| compound | space group | case | experimental value | functional | result |
|---|---|---|---|---|---|
| MoNiB | Pnma | - | - | DFT-r2SCAN | net magnetic moment μ 0.00 μB per atom |
| Cs3Cr2Cl9 | P63/mmc | (10-11) surface, ending in Cl over Cs, from the bulk band edges | - | r²SCAN+U+rVV10 | surface ionization energy 6.56 eV |
| CdHf(PO4)2 | C2/m | - | - | r²SCAN with spin–orbit coupling | spin-orbit-induced spin splitting in the valence band 0.00 meV; valence-band linear Rashba/Dresselhaus spin-splitting coefficient 0.00 eV Å; SOC-induced conduction-band spin splitting 0.00 meV; conduction band spin splitting parameter αc 0.00 eV Å |
| hexagonal CdHOBr | P6₃mc, no. 186 | +3% biaxial strain in the (0001) plane | - | DFT-PBEsol | cell volume per atom 16.3 Å^3/atom |
| Tl3Ca2PaSe6 | C2/m | - | - | r²SCAN+rVV10 | enthalpy of formation -1.44 eV per atom |
| tetragonal ordered CdSnSe₁.₅Te₀.₅ | P4mm, no. 99 | - | - | DFT-HSE06 | electronic DOS in a window of about ±0.4 eV centered on the Fermi energy 0.106 states/eV per atom |
| orthorhombic Rh₈Zn₅B₄ | Cmmm, no. 65 | neutral rhodium vacancy, site 8p at 0.17 0.41 0, Rh-rich | - | DFT-r2SCAN | formation energy E_f 1.89 eV |
| orthorhombic Pt₆Zn₅Ge | Immm, no. 71 | - | - | DFT-r2SCAN | Drude plasma frequency 6.64 eV; rms Fermi velocity ⟨v_F²⟩^(1/2) 9.56 ×10⁵ m/s; ρ0 × λ 11.2 ×10⁻¹⁶ Ω m²; smallest principal plasma frequency 5.30 eV; max. plasma freq. 7.59 eV; resistivity scaling figure of merit ρλ for the best axis 8.23 ×10⁻¹⁶ Ω m² |
| TiCl4 | I-42m | - | TiCl4 (P21/c): volume 29.62 Å³/atom (150 K, diffraction) | r²SCAN+D3(BJ) | cell volume per atom 29.4 Å^3/atom |
| trigonal Ba₃NiRuSbO₉ | P-3m1, no. 164 | - | - | r²SCAN+U | Ru–O nearest-neighbor distance 1.89 Å; Sb–O nearest-neighbor distance 1.94 Å; Ni–O nearest-neighbor distance 2.08 Å; Ba–O nearest-neighbor distance 2.88 Å |
| Pd3AuZn8 | C2/m | - | - | DFT-r2SCAN | interband ε2 at 3 eV 10; interband ε2 at 5 eV 6.5 |
| orthorhombic GeB₄O₇ | Pmn2₁, no. 31 | - | - | DFT-r2SCAN | stiffness matrix element C11 308 GPa; stiffness matrix element C12 69.2 GPa; stiffness matrix element C13 30.1 GPa; stiffness matrix element C22 344 GPa; stiffness matrix element C23 28.6 GPa; stiffness matrix element C33 346 GPa |